Simulation summary

Calculations on VRu2MoN4 (P-3m1) with PBEsol yield a density of states within about 0.2 eV of the Fermi level of 0.798 states/eV per atom. With revTPSS, we obtain for W2GaC (P6_3/mmc, #194) (at p = 3 GPa) a density of states within about 0.2 eV of the Fermi level of 0.544 states/eV per atom. Calculations on AlTaSe4 (P2/m, #10) with r2SCAN+D3(BJ) yield a density of states within about 0.2 eV of the Fermi level of 0.136 states/eV per atom. Calculations on WNbRu4Co2 (Pmm2, #25) with r2SCAN yield a density of states within about 0.2 eV of the Fermi level of 0.880 states/eV per atom. Calculations on rock-salt CeN (-0.5% (111) biaxial strain) with PBEsol+D3(BJ)+SOC yield a density of states within about 0.2 eV of the Fermi level of 1.534 states/eV per atom and a mean Fermi velocity of 1.863 10⁵ m/s. Calculations on PdCuAsO (P4/nmm, #129) (+1.5% (001) biaxial strain) with WC yield a density of states within about 0.2 eV of the Fermi level of 0.538 states/eV per atom. With HISS+SOC, we obtain for Pd2CuAs (Fm-3m) a density of states within about 0.2 eV of the Fermi level of 0.279 states/eV per atom and a mean Fermi velocity of 9.412 10⁵ m/s. Calculations on Zr2VB4 (Immm, #71) (-1.2% (001) biaxial strain) with r2SCAN+rVV10 yield a density of states within about 0.2 eV of the Fermi level of 0.389 states/eV per atom, an energy relative to the unstrained cell of 3.979 meV/atom and a mean in-plane stress, positive in tension of -4.791 GPa. Calculations on AuIn2 (P4/mmm) (on the lattice of PdIn2) with r2SCAN yield a density of states within about 0.2 eV of the Fermi level of 0.259 states/eV per atom, a Drude plasma energy (mean over directions) of 6.817 eV, a Drude plasma energy (in the basal plane) of 7.343 eV, a Drude plasma energy (along c) of 5.617 eV, a resistivity times mean free path, ρλ (mean over directions) of 13.63 10⁻¹⁶ Ω m² and a resistivity times mean free path, ρλ (in the basal plane) of 12.02 10⁻¹⁶ Ω m². As measured, TmMn2Ge2 (I4/mmm) has an ordered moment of 6.63 μB (polycrystal, for Tm, 2 K, neutron powder diffraction). With HSE06, we obtain for TmMn2Ge2 (I4/mmm, #139) a density of states within about 0.2 eV of the Fermi level of 0.240 states/eV per atom, a spin polarisation near the Fermi level of -31.36 % and a largest spin moment on one atom of 4.045 μB. With r2SCAN, we obtain for MgPd5 (R32) a density of states within about 0.2 eV of the Fermi level of 1.333 states/eV per atom. With rev-vdW-DF2, we obtain for Hf5C (R-3m, #166) a density of states within about 0.2 eV of the Fermi level of 0.897 states/eV per atom. Calculations on CaCd2Ag2 (I4/mmm, #139) with PBEsol yield a density of states within about 0.2 eV of the Fermi level of 0.457 states/eV per atom, an elastic constant C11 of 45.93 GPa, an elastic constant C12 of 60.89 GPa, an elastic constant C13 of 58.32 GPa, an elastic constant C33 of 94.84 GPa and an elastic constant C44 of 17.55 GPa. Calculations on Mg2Sc6C (Fm-3m, #225) with HSE06 yield a density of states within about 0.2 eV of the Fermi level of 0.541 states/eV per atom, a shear modulus (Hill average) of 41.79 GPa, a Young's modulus (Hill average) of 102.8 GPa, an elastic constant C11 of 91.56 GPa, an elastic constant C12 of 49.37 GPa and an elastic constant C44 of 65.85 GPa. Calculations on B20 NiSi (-1% (001) biaxial strain) with SCAN+rVV10 yield a density of states within about 0.2 eV of the Fermi level of 0.303 states/eV per atom, an energy relative to the unstrained cell of 1.806 meV/atom and a mean in-plane stress, positive in tension of -2.352 GPa. Calculations on W3Co (Pm-3n) (on the lattice of V3Co) with SCAN yield a density of states within about 0.2 eV of the Fermi level of 0.815 states/eV per atom, a spin polarisation near the Fermi level of -25.46 % and a largest spin moment on one atom of 1.026 μB.